crystal; space group; case; functional; remark; result; expt.
Al₂Ag₃Cu₃; No. 11; periodic 2/2 multilayer; r2SCAN+rVV10; -; enthalpy of formation -0.05 eV atom⁻¹; -
amorphous Hf95Zr5 oxide; -; -; r2SCAN+rVV10; a learned potential made the glass; mass density 9.33 g/cm3; -
Cd₂SeS; No. 122; -; r2SCAN+rVV10; -; computed band-gap energy 1.24 eV; -
wurtzite GaN; No. 186; -; phonons at Γ and the response to a field (r2SCAN); -; "zero-frequency dielectric constant ε(0) given to AMSET 9.9; effective polar optical phonon energy ħω_po 91 meV"; -
hexagonal WN; No. 187; -; DFT (r2SCAN); -; bulk modulus K 402 GPa; bulk modulus 383 GPa
CuTi₂Si₄; No. 63; -; DFT (r2SCAN); -; bulk resistivity times mean free path along the axis where the product is largest 59.1 ×10⁻¹⁶ Ω m²; -
PaFr₂Cl₆; No. 164; -; r2SCAN+rVV10; -; magnetization 0.039 T; -
Cu₃Ti₃C; No. 227; -; DFT (r2SCAN); -; bulk modulus K 172 GPa; -
Ba2Ag2US5; C2/m; -; r2SCAN+rVV10; -; "U-projected spin moment magnitude from a calculation with spin-orbit coupling 1.81 Bohr magnetons; net spin magnetic moment including spin–orbit interaction 1.89 μB per formula unit"; -
ZnCo₄Ge₆; No. 121; -; DFT (r2SCAN); -; "plasma frequency 2.92 eV; rms electron group velocity at EF 4.66 ×10⁵ m/s; ρ0λ product 28.6 ×10⁻¹⁶ Ω m²; ωp,min 1.86 eV; max. plasma freq. 3.33 eV; product of bulk resistivity and mean free path (ρ0λ) along the optimal axis 22.5 ×10⁻¹⁶ Ω m²"; -
CuIBr; No. 14; -; r2SCAN+U+rVV10; -; "real relative permittivity (n² − k²) at 633 nm -0.75; ε2 at 633 nm 1.6"; -
BaMnP2S8; P-3; -; DFT (r2SCAN); -; elastic stiffness constant C15 -4.0 GPa; -